RuRhAgCu in F-43m by DFT-LDA => density of states N(E) averaged over approximately EF ± 0.2 eV 1.631 states/eV per atom, average Fermi velocity 2.200 10⁵ m/s, max. atomic spin moment ms 0.000 μB
Ba2MoWO8 in I-4 by DFT-LDA => cell volume per atom 15.8 Å³/atom
BaSi2O5 in Cmc21 by GGA-PBE => E_form -2.85 eV atom⁻¹; vs experimental value: BaSi2O5 (Pnma): formation enthalpy -2553 kJ/mol (298 K, calorimetry)
KNaCoN in Pmmm, transition: Néel by PBE+U linear response => linear-response Curie–Weiss temperature ΘCW -953 K, magnon bandwidth from linear-response theory 288 meV, magnon velocity from linear response 150.1 km s⁻¹
TiMoCu2 in P-6m2 by SevenNet-0 (machine-learned potential) => min. optical phonon freq. at Γ (imag. as negative) 69.67 cm⁻¹
TlRuO3 in R-3 by HSE => maximum local moment m_max 1.52 μB, μ_0M_s 0.00 T, lowest energy among non-FM spin configurations, referenced to FM -160 meV per magnetic atom
BGa2AlN4 in P-42m by GGA-PBEsol => polycrystalline shear wave velocity 5.275 km s⁻¹, Debye temperature from elastic constants 820.4 K
Ba5Sb3As in P6_3/mcm by r²SCAN => E_form -1.20 eV atom⁻¹
Li2AuZn in F-43m by r²SCAN => theoretical density 7.85 g/cm3, E_coh per atom 2.45 eV atom⁻¹, electronic DOS g(EF) 0.31 per eV per atom
LiN in Pmmm by r²SCAN => cell volume per atom 11.1 Å³/atom
InGaAlP3 in P3m1, +0.8% uniaxial strain along [0001] by GGA-PBEsol => min. optical phonon freq. at Γ (imag. as negative) 57.95 cm⁻¹, mean phonon thermal conductivity κph at a temperature of 300 K 32.21 W m⁻¹ K⁻¹, κL (⊥ c, 300 K) 36.85 W m⁻¹ K⁻¹, phonon thermal conductivity along the c-axis at 300 K 22.94 W m⁻¹ K⁻¹, mean κ_lat of the monoisotopic crystal at T = 300 K 32.75 W m⁻¹ K⁻¹
zinc-blende InAs in F-43m, -1.2% biaxial strain in the (111) plane by GGA-PBEsol => unit-cell edge length a 6.059 Å, theoretical density 5.668 g/cm3, average nearest-neighbour interatomic distance 2.620 Å, d_min(In–first shell) 2.620 Å, maximum first-shell In–neighbour separation r_max 2.634 Å, relative change in the (111) interplanar spacing 0.780 %; vs experimental value: unstrained InAs (F-43m): a = 6.058 Å (298 K); unstrained InAs (zincblende, F-43m): density 5.667 g/cm³
WMoCSi in P3m1 by GGA-PBE => density of states N(E) averaged over approximately EF ± 0.2 eV 0.343 states/eV per atom, average Fermi velocity 4.380 10⁵ m/s
LaAu2Ge2 in I4/mmm by r²SCAN => E_form -0.64 eV atom⁻¹
Cd2SeTe in Cm by HSE => computed widest band gap in the vicinity of the Fermi level 1.199 eV, computed E_LUMO − E_HOMO 1.199 eV
Na2SiN2 in I-42d by HSE => magnetization M 0.00 μB/atom
hexagonal TiB2, +2.4% strain along the [1-100] axis, no transverse cell relaxation by r²SCAN => density of states N(E) averaged over approximately EF ± 0.2 eV 0.124 states/eV per atom, direction-averaged ωp 3.541 eV, orientation-averaged ρλ product 24.39 10⁻¹⁶ Ω m², energy relative to the unstrained structure 9.916 meV atom⁻¹, tension-positive uniaxial stress 15.19 GPa
Zn2BiNbN4 in Pm by GGA-PBEsol (remark: without LO-TO splitting) => highest Γ-point phonon frequency 867 cm⁻¹
gate stack of HfN, 1.8 nm of HfO2 and 0.5 nm of interfacial SiO2 with 1 strontium atom(s) incorporated in the cap plane and 2 nitrogen atom(s) in the oxygen plane by LDA => VGS(th) 0.261 V, common logarithm of the gate leakage current per unit area -2.51 A/cm², metal gate EWF 4.46 eV, interfacial separation energy 6.64 J/m^2
AgCoS2 in R-3m, gap: HSE06, wavelength: 2000, thickness: 500 by r²SCAN+rVV10 with independent particles and HSE06's gap => ε∞ (IPA) 10.01
PtSiS in P2_13 by HSE => computed band gap Eg 1.95 eV
TiGeSb in P4/nmm by r²SCAN => minimum over directions of the r2SCAN phonon-limited resistivity ρ at 300 K 18.94 μΩ-cm
layered perovskite Rb2MgF4 by HSE => computed minimum direct band gap 8.88 eV
CuPt-ordered InGaAs2(11-20) surface in R3m, 6.3 Å thick by GGA-PBEsol => surface electron affinity (EA) 4.61 eV
CuAlBr2Cl2 in C2 by r²SCAN+D4 => theoretical density 3.39 g/cm3, E_hull (compound itself excluded from the hull) 22 meV atom⁻¹
Tl2AgBSe4 in Pc by GGA-PBEsol => cell volume per atom 24.5 Å³/atom
Lu2PbC in P6_3/mmc by r²SCAN+rVV10 => highest Drude plasma frequency along any direction 5.65 eV, difference between the maximum and minimum plasma frequencies 4.41 eV
MgCuAu8 in P4/m by r²SCAN => magnetization M 0.00 μB/atom
alpha-GaGeTe by r²SCAN+rVV10 => E_form -0.28 eV atom⁻¹
B1 LiCl, under 7.5 GPa by GGA-PBEsol => unit-cell edge length a 4.810 Å, theoretical density 2.530 g/cm3, average nearest-neighbour interatomic distance 2.405 Å, d_min(Cl–first shell) 2.405 Å, maximum first-shell Cl–neighbour separation r_max 2.405 Å, volumetric strain -14.13 %; vs experimental value: LiCl (cF8, Fm-3m) at ambient pressure: a = 5.13 Å; LiCl (rock salt, Fm-3m) at ambient pressure: density 2.068 g/cm³ (295 K, X-ray density)
LiPb2O2Cl in Cm by r²SCAN+rVV10 => theoretical density 6.50 g/cm3, E_hull (compound itself excluded from the hull) 29 meV atom⁻¹, E_coh per atom 4.00 eV atom⁻¹
BeHCl in C222_1, orbitals: Be Cl H by r²SCAN+rVV10 => exfoliation energy (E_exf) 13.4 meV/Å², Be s-orbital character of the VBM in the freestanding monolayer 1 %, Be p-orbital character of the VBM in the freestanding monolayer 3 %, Cl s-orbital character of the VBM in the freestanding monolayer 0.0 %, Cl p-orbital character of the VBM in the freestanding monolayer 78 %, H s-orbital character of the VBM in the freestanding monolayer 17 %